Calculated properties

HfZrPd4In2 in P-6m2, (11-20) surface, 8.9 Å film | PET-MAD-S 1.6 (machine-learned potential) | surface energy 1.59 J/m2
orthorhombic strontium tungstate (110) in Cmc2$_1$, d$_{slab}$ = 11.2 Å | HSE06 | CBM depth below vacuum 2.39 eV
tetragonal IST in I4/mmm | r²SCAN+rVV10 | lightness in the CIE L*a*b* color space 80 | a* coordinate in CIELAB color space -4 | b* (CIELAB color) -3 | CIE 1976 a,b chroma 5
SnHg3S4 in I-42m | PBEsol | ρ$_{calc}$ 6.481 g cm⁻³ | average distance from each atom to its closest neighbor 2.582 Å
orthorhombic palladium(III) oxide in Cmmm | r2SCAN | absorptive part of the interband relative permittivity at 0.5 eV 12 | absorptive part of the interband relative permittivity at 0.75 eV 16 | absorptive part of the interband relative permittivity at 1 eV 12 | absorptive part of the interband relative permittivity at 1.25 eV 14 | absorptive part of the interband relative permittivity at 1.5 eV 15 | absorptive part of the interband relative permittivity at 2 eV 16
cubic MgTiAg$_2$ in Fm$\bar{3}$m | r2SCAN | net magnetic moment μ 0.00 Bohr magnetons per atom
orthorhombic Sr$_2$PdPtAl$_4$ in Amm2 | r2SCAN | ρλ along the worst axis 22.4 ×10⁻¹⁶ Ω m²
δ-gallium | r2SCAN | Ga–Ga nearest-neighbor distance 2.57 Å
tetragonal Sc$_4$FePd$_3$ in P4/mmm | r2SCAN | single-crystal elastic constant C11 134 GPa | single-crystal elastic constant C12 99.8 GPa | single-crystal elastic constant C13 76.2 GPa | single-crystal elastic constant C33 129 GPa | single-crystal elastic constant C44 32.3 GPa | single-crystal elastic constant C66 44.9 GPa
wurtzite beryllium oxide, under biaxial strain of +1.5% in the (11$\bar{2}$0) plane, other dimensions fixed | HSE06 | theoretical bandgap 9.17 eV; vs experiment: unstrained BeO (wurtzite, P63mc): band gap 10.6 eV
monoclinic rubidium tetratitanate in C2/m | r2SCAN | average Bader volume of Rb 24.6 Å3 | average Bader volume of Ti 7.1 Å3 | average Bader volume of O 14.5 Å3
SrHgTc2O8 in P-3m1 | r²SCAN+rVV10 | main component V$_{zz}$ of the EFG tensor at Sr 2.45 ×10²¹ V/m² | quadrupole asymmetry parameter for strontium 0.00 | size of the Sr NMR quadrupolar coupling C$_Q$ 18.1 MHz | max. NQR freq. (Sr) 3.01 MHz